Simulation summary

At the HSE06 level, As3 Ca1 Cu3 Mg2 (space group Amm2, #38) shows a calculated band gap of 0.00 eV.
At the PBEsol level, Li1 S2 Sc1 (space group R-3m, #166) shows a mean electron mass of 0.53 m_e.
According to r²SCAN+rVV10, Cs4PtAu3 (space group C2/m) has a width of the clear window above the lowest plasmon of 0.00 eV, a width of the hyperbolic range of photon energy of 1.08 eV, a chroma C* of 4, a lightness L* of 59, a redness a* of 3 and a yellowness b* of 2.
According to r²SCAN, O5 Si1 U1 (space group P4/n, #85) has a net moment of 0.00 μB/atom.
At the PBEsol level, C1 Mo1 N2 Ti2 (space group I4mm, #107) shows an elastic constant C33 of 568.5 GPa, an elastic constant C44 of 135.0 GPa, a Drude plasma energy (mean over directions) of 6.404 eV, a Drude plasma energy (in the basal plane) of 7.588 eV, a Drude plasma energy (along c) of 2.808 eV and a resistivity times mean free path, ρλ (mean over directions) of 7.635 10⁻¹⁶ Ω m².
At the HSE06+D3 level, Br1 Ga1 Se1 (space group Pca2_1, #29) shows a calculated least direct gap of 3.54 eV, a density of 4.71 g/cm³ and an energy above competing phases of 9 meV/atom. When Br1 Ga1 Se1 (phase not stated) is measured, the density is 3.96 g/cm³.
At the r²SCAN+rVV10 level, I2 Pb1 (space group Pnma, #62) shows a lowest optical vibration of 12 cm⁻¹ and a top vibration frequency of 120 cm⁻¹.
At the LDA level, Y2C (space group R-3m) (-1.5% uniaxial strain along [0001]) shows a calculated band gap of 0.00 eV. Measurements on unstrained Y2C (R-3m) find a band gap of 0 eV (metallic, no gap).
According to r²SCAN, Co2 Ga3 Ni4 Ta3 (space group I4/mmm, #139) has a volume of 13.0 Å³/atom.
According to r²SCAN+rVV10, a (001)-oriented slab of Ge1 Pd1 (thickness ~10 Å, Al replacing the outermost Ge atoms) (remark: doubtful) has a density of states within about 0.2 eV of the Fermi level of 0.270 states/eV per atom.
At the PBEsol level, 211 MAX phase Nb2AlC shows a density of 6.519 g/cm³, a mean distance to the nearest neighbour of 2.340 Å, a lattice constant a of 3.091 Å, a lattice constant c of 13.84 Å and a mean distance from the Al site to its 12 nearest neighbours of 2.973 Å. Experiment gives it a density of 6.34 g/cm³ (polycrystal) and a = 3.107, c = 13.888 Å (X-ray diffraction).
According to rev-vdW-DF2, a sheet of GeSb2S4 (two layers, parallel, S over Ge) has a binding energy of the two layers of 0.296 J/m².